First-principles data

Within SevenNet-l3i5+D3(BJ) (machine-learned potential), GeSbTe<sub>3</sub> (R-3) (remark: without LO-TO splitting) is found to have a highest phonon wavenumber at q = 0 (without LO–TO splitting) of 259 1/cm. L12 Ti<sub>3</sub>Au was studied in EAM (force field) (remark: without LO-TO splitting), where its highest phonon wavenumber at q = 0 (without LO–TO splitting) equals 252 1/cm. Within r²SCAN, CoCN<sub>2</sub> (P6<sub>3</sub>/mmc) (-3% (0001) biaxial strain) (remark: without LO-TO splitting) is found to have a highest phonon wavenumber at q = 0 (without LO–TO splitting) of 1991 1/cm. CdAgBi (P63mc) (on the lattice of SrAgBi) was studied in PBEsol (remark: without LO-TO splitting), where its highest phonon wavenumber at q = 0 (without LO–TO splitting) equals 131 1/cm. Within r²SCAN, SrAg2Se2 (P-3m1) (remark: without LO-TO splitting) is found to have a highest phonon wavenumber at q = 0 (without LO–TO splitting) of 165 1/cm. C20H18 (C2) (at 4.5 GPa) was studied in r2SCAN+D3(BJ) (remark: without LO-TO splitting), where its highest phonon wavenumber at q = 0 (without LO–TO splitting) equals 3232 1/cm. Within PET-OMat-S (machine-learned potential), Sn<sub>5</sub>SiN<sub>8</sub> (R-3m) (remark: without LO-TO splitting) is found to have a highest phonon wavenumber at q = 0 (without LO–TO splitting) of 728 1/cm. Within PET-MAD-S 1.6+D3(BJ) (machine-learned potential), CuAu-type CuInS<sub>2</sub> (+1% (001) biaxial strain) (remark: without LO-TO splitting) is found to have a highest phonon wavenumber at q = 0 (without LO–TO splitting) of 309 1/cm. When unstrained CuInS2 (I-42d) is measured, the highest zone-centre phonon is 328 cm⁻¹ (infrared spectroscopy). Within LDA, KPb<sub>2</sub>Cl<sub>5</sub> (P2<sub>1</sub>/c) (remark: without LO-TO splitting) is found to have a highest phonon wavenumber at q = 0 (without LO–TO splitting) of 223 1/cm. Within PBEsol, IrPdCuAl (F-43m) (remark: without LO-TO splitting) is found to have a highest phonon wavenumber at q = 0 (without LO–TO splitting) of 299 1/cm. Hf<sub>2</sub>ZrNi<sub>4</sub>Sb<sub>4</sub> (I-42m) was studied in r²SCAN (remark: without LO-TO splitting), where its highest phonon wavenumber at q = 0 (without LO–TO splitting) equals 247 1/cm. Within r2SCAN+rVV10, TaI<sub>2</sub>Cl<sub>2</sub> (Immm) (remark: without LO-TO splitting) is found to have a highest phonon wavenumber at q = 0 (without LO–TO splitting) of 351 1/cm.